Calculated properties

CuIr (P-6m2) was studied in DFT (LDA), where its atomic volume equals 12.7 Å^3/atom.

Dy2O2IBr (P4mm) was studied in rev-vdW-DF2 (remark: 4f levels left out), where its depth of the highest occupied state below the vacuum level in an isolated layer equals 6.39 eV, its calculated difference between the minimum direct gap and the fundamental band gap of the freestanding monolayer equals 0.21 eV, its calculated bulk-to-monolayer band-gap widening equals 0.12 eV and its ΔE_vac across an isolated layer equals 0.08 eV.

ZrSiS (P4/nmm) was studied in r²SCAN+rVV10, where its atomic volume equals 17.0 Å^3/atom. Measurements on it find a volume of 16.86 Å³/atom (diffraction).

KBaCo2O4 (I-4) was studied in r²SCAN+U, where its minimum zone-centre optical phonon frequency over the two magnetic orderings equals 91 cm⁻¹ and its zone-center phonon frequency shift due to spin-phonon coupling equals 77 cm⁻¹.